Computed values

hybrid DFT (HSE06) run on Co3Ni4Ir (C2/m) finished: calculated bandgap = 0.0 eV
hybrid DFT (HSE06) run on BaSrNCl (R3m), (11-20) surface, 3.9 Å film finished: calculated bandgap = 1.7 eV
r2SCAN+rVV10 run on HgH (Fddd) finished: calculated bandgap = 0.0 eV
DFT-LDA run on K₂PbSnGeS₄ (Cm), keeping the K₂PbSnGeSe₄ lattice finished: calculated bandgap = 0.9 eV
hybrid DFT (HSE06) run on bismuth magnesium iron oxide (BiMg₂FeO₆) (R3) finished: calculated bandgap = 2.5 eV
DFT (r2SCAN) run on Ca₃BiClBr₂ (P4/mmm) finished: calculated bandgap = 2.0 eV
hybrid DFT (HSE06) run on cesium rubidium magnesium chloride (CsRb₂MgCl₅) (Immm), keeping the CsRb₂MgBr₅ lattice finished: calculated bandgap = 5.5 eV
hybrid DFT (HSE06) run on CaSiN₂ (I4̄2d) finished: calculated bandgap = 5.4 eV [measured: CaSiN2 (Pbca): optical gap 4.5 eV (at an unstated temperature, by diffuse reflectance)]
r2SCAN+SOC run on ScHf2Si2 (P4/mbm) finished: calculated bandgap = 0.0 eV
DFT (PBEsol) run on barium calcium sulfide (BaCa₃S₄) (Cmmm) finished: calculated bandgap = 2.0 eV
hybrid DFT (HSE06) run on FeNi₃Pd intermetallic (P1̄) finished: calculated bandgap = 0.0 eV
hybrid DFT (HSE06) run on rubidium bismuth oxide (Rb₃BiO₃) (P2₁3) finished: calculated bandgap = 4.2 eV